With r2SCAN+rVV10, we obtain for C5H5NCl2 (space group P2_1/m) an elastic constant (C44) of 4.0 GPa, an elastic constant (C55) of 17.3 GPa, an elastic constant (C66) of 7.9 GPa, an elastic constant (C15) of -7.1 GPa, an elastic constant (C25) of 0.3 GPa and an elastic constant (C35) of -15.5 GPa. With HSE06, we obtain for C on Si's site next to a vacancy of Si in zinc-blende SiGe (space group F-43m) (an ordered alloy) (remark: C_Si–v_Si(0) can rearrange into a lower defect; C_Si–v_Si can rearrange into a lower defect; C_Si(0) can rearrange into a lower defect) a binding energy (positive if they attract) (C_Si(0) + v_Si(0) → C_Si–v_Si(0)) of 0.19 eV. In experiments on La3Ni2O7 (Cmcm), the volume is 12.56 Å³/atom (diffraction). Calculations on La3Ni2O7 (space group P21/m) with r2SCAN+U yield a volume of 12.7 Å³/atom. With r2SCAN, we obtain for GePd2SnTi2 (space group Pm) an electrons per atom (filled shells, Sn 5p) of 3.1, a band centre from the valence band top (filled shells, Sn 5p) of -2.60 eV, an electrons per atom (filled shells, Ge 4s) of 1.5, a band centre from the valence band top (filled shells, Ge 4s) of -8.62 eV, an electrons per atom (filled shells, Ge 4p) of 3.2 and a band centre from the valence band top (filled shells, Ge 4p) of -2.67 eV. With r2SCAN, we obtain for MgTiZn4 (space group Pmmm) a plasma frequency of 3.71 eV, a rms Fermi velocity of 5.29 ×10⁵ m/s, a resistivity times mean free path of 20.0 ×10⁻¹⁶ Ω m², a lowest plasma frequency of 2.96 eV, a highest plasma frequency of 4.40 eV and a resistivity times mean free path along best axis of 15.1 ×10⁻¹⁶ Ω m². Calculations on O6PtRhSb (space group P-31c) with r2SCAN shifted to the HSE06 gap yield a theoretical onset above band gap of 0.15 eV, an onset of direct absorption at 10 per μm of 2.80 eV, a direct absorption at 589 nm of 0.00 per μm and an efficiency of an ideal solar cell 0.5 μm thick by direct absorption of 13.6 %. Calculations on Sc3In3HfSe8 (space group R-3m) with r2SCAN+rVV10 yield a bulk modulus of 41 GPa. Calculations on AcInS2 (space group P2_1/m) with r2SCAN yield a volume of 26.3 Å³/atom.